DFT results

At the HSE06 with spin-orbit coupling level, rhombohedral BaPbBiTaO6 (#146) shows a share of the conduction edge's spins on one axis in HSE06 of 50 %, a spin splitting at the conduction edge in HSE06 of 222 meV, a band gap with spin-orbit coupling in HSE06 of 2.85 eV, a share of the valence edge's spins on one axis in HSE06 of 77 %, a spin splitting at the valence edge in HSE06 of 6 meV and a Rashba coefficient of the conduction edge in HSE06 of 1.26 eV Å.
According to PBE+D3(BJ), mitrofanovite Pt3Te4 (R-3m) has a density of states within about 0.2 eV of the Fermi level of 0.324 states/eV per atom.
According to r2SCAN meta-GGA, cubic zinc telluride (biaxial ε_∥ = -0.8%, (001) plane) has a volume of 28.4 Å³/atom. Experiment gives unstrained ZnTe (F-43m) a volume of 28.22 Å³/atom (diffraction).
At the PBEsol+DMFT at 600 K with a fixed double counting, paramagnetic level, cubic Fe3Pt (#223) (double counting: fixed, kelvin: 600) shows a paramagnet's gap by DMFT of 0.0 eV, a paramagnet's largest lasting local moment along one axis by DMFT of 2.4 μB and a largest instantaneous local moment along one axis by DMFT of 2.69 μB.
According to HSE06 hybrid DFT, Li2HgO2 (I4/mmm) has a theoretical least direct gap of 4.55 eV.
According to r²SCAN+U, trigonal NaSrVO4 (#143) has a density of 3.76 g/cm³ and an energy above competing phases of 31 meV/atom.
According to GGA-PBE, TaNbC (P-3m1) (2 + 2 superlattice) has a density of states within about 0.4 eV of the Fermi level of 0.394 states/eV per atom.
According to r2SCAN meta-GGA, tetragonal BaZnAl2Si (#107) has a resistivity at 300 K of 36.3 μΩ cm.
At the r2SCAN meta-GGA level, monoclinic K2Sr2PbO5 (#12) shows a shear modulus of 44.1 GPa and a Young's modulus of 109 GPa.
At the GGA-PBEsol level, WNbCSi (Pmm2) shows a theoretical band gap of 0.00 eV.
At the HSE06 hybrid DFT level, wurtzite-derived beryllium silicon nitride shows a theoretical least direct gap of 6.66 eV.
At the r2SCAN meta-GGA level, A15 V3As (Pm-3n) shows a magnetic moment of 0.00 μB/atom.
According to GGA-PBE, Zr4Os3Cl2 (I4/mmm) has a volume of 20.3 Å³/atom.
At the PBEsol+DMFT at 600 K with a fixed double counting, paramagnetic level, Ni2VS4 (C2/m) (double counting: fixed, kelvin: 600) shows a paramagnet's gap by DMFT of 0.0 eV, a mass enhancement by DMFT of 1.5, an electronic heat capacity coefficient γ by DMFT, per formula unit of 20.8 mJ/(mol K²), a paramagnet's largest lasting local moment along one axis by DMFT of 0.6 μB and a largest instantaneous local moment along one axis by DMFT of 1.94 μB.
At the GGA-PBEsol level, spinel ZnIn2O4 (Fd-3m) shows an electron effective mass of 0.16 m_e.
At the HSE06, of the electrons alone, at long wavelengths level, monoclinic phosphoryl nitride (PON) (#9) shows a birefringence of 0.170 and a refractive index of 1.706.
According to PW91, face-centered cubic gold (biaxial ε_∥ = -1%, (001) plane) (remark: doubtful) has an energy relative to the unstrained cell of -0.027 meV/atom.
At the GGA-PBE level, cubic zinc monoxide (ZnO) (#216) shows a volume of 12.5 Å³/atom. In the lab, ZnO (P63mc) shows a volume of 11.90 Å³/atom (293 K, diffraction).
At the G0W0 with the Bethe-Salpeter equation (from r²SCAN) level, monoclinic K2CaAs2O7 (#15) shows a theoretical optical gap by G0W0 and the Bethe-Salpeter equation of 5.86 eV, an energy of the lowest direct exciton by G0W0 and the Bethe-Salpeter equation of 5.86 eV and a theoretical binding energy of the exciton that the optical gap counts of 1.15 eV.
According to DFT-LDA, Tc (Fm-3m) has an elastic constant C44 of 183.7 GPa, a Poisson's ratio (Hill average) of 0.306, a longitudinal speed of sound in a polycrystal of 6.802 km/s, a transverse speed of sound in a polycrystal of 3.599 km/s and an elastic Debye temperature of 498.7 K. Measurements on Tc (A3, P63/mmc) find a Debye temperature of 411 K. Measurements on Tc (hcp, P63/mmc) find a Poisson's ratio of 0.31, a longitudinal speed of sound of 6.22 km/s (polycrystal, 298 K) and a transverse speed of sound of 3270 m/s (polycrystal, 298 K).
At the GGA-PBE level, hexagonal Li2RhSi3 (#194) shows a magnetic moment of 0.00 μB/atom.
At the HSE06 hybrid DFT level, monoclinic PbSnF8 (#15) shows a theoretical band gap of 3.64 eV.
At the r²SCAN+rVV10 level, monoclinic NiFe2O2F4 (#12) shows a theoretical least direct gap of 1.69 eV.
According to HSE06 hybrid DFT, orthorhombic CuAl2P5 (#31) has a theoretical band gap of 1.37 eV.
At the GGA-PBE level, trigonal PtZnGe2 (#164) shows a density of states at the Fermi level of 0.414 states/eV per atom and a mean Fermi velocity of 7.588 10⁵ m/s.
According to the Bethe-Salpeter equation (on r²SCAN's bands), tetragonal rubidium tetrafluoroaurate(III) (RbAuF4) (#140) has a binding energy of the lowest singlet exciton by the Bethe-Salpeter equation of 4.502 eV, a separation of the lowest singlet from the first that isn't dark of 2577 meV and a height of the lowest singlet exciton above the lowest triplet of 477.1 meV.
According to r²SCAN+rVV10, hexagonal Na6ZnS4 (#186) has a volume of 21.1 Å³/atom.
At the GGA-PBEsol level, AlIn3As4 on AlGaSb2 at −0.5% strain, cation first shows a size of the barrier's strain of 2.01 %.
At the GGA-PBEsol level, trigonal CdZnTe2 (#156) shows a bulk modulus of 45 GPa.
According to GGA-PBEsol, hcp titanium (remark: doubtful) has a lowest optical phonon at the zone centre (negative if imaginary) of 126.7 cm⁻¹.
According to GGA-PBEsol, Li6PbSi (P3m1) has a formation energy of -0.22 eV/atom.
According to r²SCAN+rVV10, orthorhombic Cs2CuZn2Se4 (#72) has a theoretical band gap of 0.16 eV.